Calculated properties

1. Li2CdSiS4 (space group Pmn21), electrons: HSE06 + SOC highest power factor normalised by the relaxation time at room temperature 3.4 ×10¹⁰ W/(m K² s), highest power factor normalised by the relaxation time at 600 K 15 ×10¹⁰ W/(m K² s), highest power factor normalised by the relaxation time at 900 K 30 ×10¹⁰ W/(m K² s)
2. TaNb6 (space group I4/mmm, no. 139): DFT (r2SCAN) elastic shear modulus 27.6 GPa, Young's modulus 78.9 GPa, Poisson's coefficient ν 0.43, density 9.72 g/cm³, B 179 GPa, universal elastic anisotropy index 2.4
3. ReGaSi (space group P4/nmm, no. 129): r2SCAN + SOC (remark: The undoped crystal's own electrons and holes change the coefficient by 10 μV/K or more up to 10¹⁸ per cm³ at 300 K, up to 10¹⁹ at 600 K and up to 10²⁰ at 900 K, and the second set's often at heavier doping and lower temperature too. Those values hang on the gap, and on giving electrons and holes the same relaxation time. HSE06 gives these bands a gap of 0.63 eV) intrinsic σ/τ at room temperature 0.017 ×10¹⁸ per Ω m s, intrinsic σ/τ at 600 K 0.67 ×10¹⁸ per Ω m s, intrinsic σ/τ at 900 K 2.9 ×10¹⁸ per Ω m s
4. TmCrO3 (space group Pnma), at 300 K: r2SCAN+U lattice thermal conductivity along the a axis 9.6 W/(m·K), κph ∥ b 8.0 W/(m·K), c-axis lattice thermal conductivity 8.4 W/(m·K)
5. stannite Cu2HgSiTe4 (space group I-42m, no. 121): LDA (VWN) calculated Eg 0.00 eV
6. BaSn2S3 (space group P21/m): r2SCAN + SOC S_undoped(900 K) -98 μV K⁻¹
7. Au5In (space group P4/mmm, no. 123): AM05 lowest optical phonon frequency at Γ (imaginary shown as negative) 49.80 cm^-1
8. MoCo2Al (space group P4/mmm, no. 123): DFT (LDA) DOS near EF (about ±0.2 eV) 0.530 states/eV per atom, average band velocity magnitude at EF 3.598 10⁵ m/s
9. TiP-type zirconium monoarsenide: DFT (r2SCAN) electron-phonon resistivity at 300 K 37.0 micro-ohm cm [measured: resistivity = 393 μΩ cm (powder, 300 K, four-lead)]
10. Ca4SnTe5 (space group R-3m): r2SCAN+rVV10 density 4.74 g/cm³, energy relative to the most stable decomposition products 21 meV atom⁻¹, energy of cohesion 4.06 eV atom⁻¹
11. KNH2 (potassium amide) (space group P21/m, no. 11): r2SCAN+rVV10 maximum phonon wavenumber 3440 cm^-1, average phonon frequency 885 cm^-1, equivalent Debye temperature for the first phonon frequency moment 1697 K, largest gap in the phonon spectrum 1745 cm^-1, zero-point energy (ZPE) 164.6 meV atom⁻¹, specific heat cv at 298 K 1.17 J/(g K)
12. LiSr4Si4N8F (space group P4nc): DFT (r2SCAN) hull distance 0.0 meV atom⁻¹, energy of cohesion 5.32 eV atom⁻¹, density 4.18 g/cm³